DFT results

At the r²SCAN level, Hf6PtSe2 (P-62m) shows a volume per atom of 19.5 Å³/atom.
At the r²SCAN level, Y3Pd2Ag (P4/mmm) shows a volume per atom of 22.2 Å³/atom.
At the r²SCAN+rVV10 level, the calcium tin iodide CaSnI₄ (P2/m) shows a volume per atom of 40.6 Å³/atom.
As measured, NbN (Fm-3m) has a volume of 10.50 Å³/atom (diffraction). At the MACE-MPA-0 (machine-learned potential) level, rock salt NbN shows a volume per atom of 11.0 Å³/atom.